Calculated properties

Crystal & Symmetry & System & Theory & Remark & Result & measured \\
\hline
InVMo2O8 & P-3m1 & - & r2SCAN with spin–orbit coupling & - & orbital magnetic moment of vanadium with spins along the a axis -0.050 μB & - \\
orthorhombic SrPbO3 & - & - & hybrid DFT (HSE06) & - & calculated E_gap 1.38 eV & band gap = 1.76 eV (optical) \\
C14H8I2N4 & P21/c & - & r2SCAN+rVV10 & - & density-of-states mass of conduction electrons 7.0 m_e; effective density of states at the conduction band edge at room temperature 4.6e+20 per cm³; energy of the next conduction band above the lowest one 0.00 eV; valence-band hole effective mass 8.4 m_e; mdh* 12 m_e; effective DOS Nv (T = 300 K) 1.1e+21 per cm³ & - \\
Ti4NbZn & C2/m & - & DFT (r2SCAN) & - & compression modulus 120 GPa & - \\
ordered In0.25Ga0.75Se & P63mc & - & r2SCAN+rVV10 & - & ab-plane hole mass 1.8 m_e; hole mass parallel to the c-axis 0.15 m_e & - \\
Ti2CuH2 & I4/mmm & (100) surface, 7.8 Å film & r2SCAN+rVV10 & - & surface energy γ 2.16 J/m² & - \\
(001)-oriented Cu2Al2TeSe3 surface & C2 & - & DFT (r2SCAN) & - & surface energy γ 0.42 J/m² & - \\
tetragonal AlInAs2(100) [zincblende (110)]/tetragonal AlInP2(100) [zincblende (110)] heterojunction & - & - & r2SCAN+rVV10 with HSE06 band edges & not checked against measurements & valence band discontinuity ΔEv (positive if higher in AlInAs2) 0.58 eV; conduction band discontinuity ΔEc (positive if higher in AlInAs2) -0.21 eV & - \\
Hf2ZrPd & P4/mmm & - & DFT (r2SCAN) & - & DOS at EF with SOC 0.82 per eV per atom & - \\
MoFePt4 & C2/m & - & DFT (r2SCAN) & - & second-order elastic constant C44 92.9 GPa; second-order elastic constant C55 117 GPa; second-order elastic constant C66 126 GPa; second-order elastic constant C15 27.2 GPa; second-order elastic constant C25 -50.4 GPa; second-order elastic constant C35 6.3 GPa & - \\
Ag2InGaTe2Se2 & C2 & (11-1) surface, ending in Te over Ga, from the bulk band edges & r2SCAN+rVV10 & - & surface ionization potential (IP) 5.45 eV & - \\
RbAcTa2O7 & P4/mmm & - & r2SCAN shifted to the HSE06 gap & - & absorption threshold for vertical transitions at α = 1 μm⁻¹ 5.03 eV; calculated absorption onset relative to the band gap 1.10 eV; absorption threshold for vertical transitions at α = 10 μm⁻¹ 5.82 eV; direct contribution to the absorption coefficient at 589 nm 0.00 per μm; ideal solar cell efficiency for a 0.5 μm thick absorber with direct absorption only 0.0 % & - \\
zircon LuVO4 & - & - & HSE06+BSE & doubtful & lowest direct exciton binding energy 1.076 eV & - \\
Sr(OH)2 & Pnma & Tm substitutional on Sr, in the growth environment that most promotes this defect & r2SCAN with HSE06 band edges & further charges may be stable & ΔHf (EF = E_VBM + Eg/2) 0.38 eV & - \\
Pr2Cu2GeSn & P-6m2 & - & DFT (PBEsol) & - & volume per atom 21.4 Å³/atom & - \\
MnNiPdAl & I-4m2 & - & DFT (r2SCAN) & - & calculated E_gap 0.00 eV & - \\